CsCl-type CsAu in Pm-3m was studied in r2SCAN with spin–orbit coupling, where its electronic band gap at the r2SCAN+SOC level equals 1.28 eV. When CsAu (Pm-3m) is measured, the optical gap is 2.6 eV (optical absorption).

Within r2SCAN with spin–orbit coupling, AuC2K in P4/mmm is found to have an electronic band gap at the r2SCAN+SOC level of 1.81 eV.

Within r2SCAN with spin–orbit coupling, As2CaO7Sr in P-1 is found to have an electronic band gap at the r2SCAN+SOC level of 4.49 eV.

Within r2SCAN with spin–orbit coupling, O3PbRbY in P21/m is found to have an electronic band gap at the r2SCAN+SOC level of 3.11 eV.

Within r2SCAN with spin–orbit coupling, KLiInCl3 in P21/m is found to have an electronic band gap at the r2SCAN+SOC level of 3.39 eV.

O8SeTe3 in P-1 was studied in r2SCAN with spin–orbit coupling, where its electronic band gap at the r2SCAN+SOC level equals 3.15 eV.

Within r2SCAN with spin–orbit coupling, C16H16N2O2S in P-1 is found to have an electronic band gap at the r2SCAN+SOC level of 2.49 eV.

Within r2SCAN with spin–orbit coupling, H8N8NaO12Rh in Fm-3 is found to have an electronic band gap at the r2SCAN+SOC level of 3.05 eV.

Ag2CdSnS4 in Pmn21 was studied in r2SCAN with spin–orbit coupling, where its electronic band gap at the r2SCAN+SOC level equals 0.75 eV.

Within r2SCAN with spin–orbit coupling, C18H26N2O10P2 in P-1 is found to have an electronic band gap at the r2SCAN+SOC level of 3.46 eV.

Within r2SCAN with spin–orbit coupling, KZrF5·H2O in P21/c is found to have an electronic band gap at the r2SCAN+SOC level of 6.78 eV.

Within r2SCAN with spin–orbit coupling, As3Ge2PZn2 in C2 is found to have an electronic band gap at the r2SCAN+SOC level of 0.85 eV.

YP5 in P21/m was studied in r2SCAN with spin–orbit coupling, where its electronic band gap at the r2SCAN+SOC level equals 0.33 eV.

Within r2SCAN with spin–orbit coupling, O4PbTl2 in Fd-3m is found to have an electronic band gap at the r2SCAN+SOC level of 1.51 eV.

beryllium selenide (BeSe) in P42/mnm was studied in r2SCAN with spin–orbit coupling, where its electronic band gap at the r2SCAN+SOC level equals 3.22 eV. In experiments on BeSe (F-43m), the band gap is 4.2 eV.

BiAuSeS in R3m was studied in r2SCAN with spin–orbit coupling, where its electronic band gap at the r2SCAN+SOC level equals 0.39 eV.

Cl3CuMg in P21/m was studied in r2SCAN with spin–orbit coupling, where its electronic band gap at the r2SCAN+SOC level equals 2.49 eV.

Within r2SCAN with spin–orbit coupling, Cl7In3S in P3m1 is found to have an electronic band gap at the r2SCAN+SOC level of 3.31 eV.

Within r2SCAN with spin–orbit coupling, FO3TaZn in P-1 is found to have an electronic band gap at the r2SCAN+SOC level of 4.72 eV.

Within r2SCAN with spin–orbit coupling, Ag2CdS3SiTe in Cm is found to have an electronic band gap at the r2SCAN+SOC level of 0.95 eV.

Within r2SCAN with spin–orbit coupling, Cl4I2Rb2Ti in I4/mmm is found to have an electronic band gap at the r2SCAN+SOC level of 1.32 eV.

Within r2SCAN with spin–orbit coupling, Ba6Lu2Mo3O18 in R-3m is found to have an electronic band gap at the r2SCAN+SOC level of 2.18 eV.

Within r2SCAN with spin–orbit coupling, Li3ScSe3 in R-3 is found to have an electronic band gap at the r2SCAN+SOC level of 2.16 eV.

MgNbO6Ta in P21212 was studied in r2SCAN with spin–orbit coupling, where its electronic band gap at the r2SCAN+SOC level equals 4.20 eV.